FeNiPt₃ [C2/c] was studied in HSE06, where its calculated VBM–CBM gap equals 0.00 eV. Within HSE06, YAg₃Te₃ [R-3] is found to have a calculated VBM–CBM gap of 1.77 eV. Within DD-r2SCANH with spin-orbit coupling, pyrochlore Y2Hf2O7 [Fd-3m] is found to have a calculated VBM–CBM gap of 5.73 eV. Experiment gives bulk FeGe (hexagonal kagome (CoSn type), P6/mmm) a band gap of 0 eV (metallic, no gap). a hexagonal iron monogermanide(10-11) slab (7.7 Å film) was studied in HSE06, where its calculated VBM–CBM gap equals 0.00 eV. Within B3LYP, Sr₂AuZn₂Sb₃ [P6₃/mmc] (at 0.5 GPa) (remark: doubtful) is found to have a calculated VBM–CBM gap of 0.18 eV. OsGa [Pm-3m] was studied in r2SCAN, where its calculated VBM–CBM gap equals 0.00 eV. Cd₄ZnSe₅ [I-4] was studied in r2SCAN, where its calculated VBM–CBM gap equals 1.14 eV. Within PBEsol, In2ScGaN4 [R3m] is found to have a calculated VBM–CBM gap of 1.24 eV. Fe₆Co₂PtNi [P4mm] was studied in HSE06, where its calculated VBM–CBM gap equals 0.00 eV. Experimentally, SiO2 (amorphous) has a band gap of 8.8 eV (photoconductivity threshold taken as the gap). SiO2 [Cmcm] was studied in HSE06, where its calculated VBM–CBM gap equals 7.18 eV. Within HSE06, C7H5ClN2O [P21/c] is found to have a calculated VBM–CBM gap of 4.17 eV. K₄PoSe [P4/mmm] was studied in HSE06, where its calculated VBM–CBM gap equals 2.38 eV. Within rev-vdW-DF2, Nb₃Te₂ [I4/mmm] (+0.75% uniaxial strain along [110]) is found to have a calculated VBM–CBM gap of 0.00 eV. Fe₄Si₃Ge₃ [C222] (-0.75% uniaxial strain along [001]) was studied in PBEsol (remark: doubtful: the gap is so narrow that the bands may be crossed or inverted), where its calculated VBM–CBM gap equals 0.10 eV. Measurements on FeAsSe (P21/c) find a band gap of 0.6 eV (arsenopyrite type, ceramic, thermal gap, from data at 600-900 K, resistivity versus temperature). Within HSE06, arsenopyrite-type FeAsSe is found to have a calculated VBM–CBM gap of 1.16 eV. Experiment gives AlAs (F-43m) a band gap of 2.17 eV (298 K). Within HSE06, zinc-blende AlAs [F-43m] is found to have a calculated VBM–CBM gap of 2.10 eV. Within PBEsol, CsTa₃O₆(SeO₃)₂ [P-3m1] is found to have a calculated VBM–CBM gap of 2.60 eV. Within r2SCAN, Ba₂AgSn₃ [Fmmm] is found to have a calculated VBM–CBM gap of 0.00 eV. Mg4CuPdGe2 [P-6m2] (+2% uniaxial strain along [1-100]) was studied in PBEsol, where its calculated VBM–CBM gap equals 0.00 eV. Within HSE06, Na₂CO₃·10H₂O [Cc] is found to have a calculated VBM–CBM gap of 6.35 eV. Within HSE06, C14H22CoN4O12 [P-1] is found to have a calculated VBM–CBM gap of 3.95 eV. In the lab, ZnSe (F-43m) shows a band gap of 2.71 eV (direct). zinc monoselenide (ZnSe) [Fm-3m] was studied in HSE06, where its calculated VBM–CBM gap equals 0.00 eV. In7AsP6 [R3] was studied in HSE06 with spin-orbit coupling, where its calculated VBM–CBM gap equals 1.22 eV. Ba₂CuMnAl₂F₁₄ [C2/c] was studied in HSE06, where its calculated VBM–CBM gap equals 4.27 eV. Within HSE06, Be₂SnAs₃ [Cc] is found to have a calculated VBM–CBM gap of 0.00 eV. Within HSE06, sodium azide (NaN₃) [C2/m] is found to have a calculated VBM–CBM gap of 5.35 eV. Within HSE06, Na₂TaVS₄ [P-62m] is found to have a calculated VBM–CBM gap of 0.72 eV. Fe(SeO₄)F [P-1] was studied in HSE06, where its calculated VBM–CBM gap equals 4.01 eV. HfZr2S5Te [P1] (P1 order with 44% unlike pairs) was studied in B1WC, where its calculated VBM–CBM gap equals 1.49 eV. C₁₉H₁₅FO₂ [P-1] was studied in HSE06, where its calculated VBM–CBM gap equals 3.56 eV. Within HSE06, AlHf₂NbO₈ [I-4m2] (-2.4% biaxial strain in the (001) plane) is found to have a calculated VBM–CBM gap of 4.03 eV. an Y₆GaTe₅(010) slab [C2/m] (6.4 Å film) was studied in PBEsol, where its calculated VBM–CBM gap equals 0.00 eV.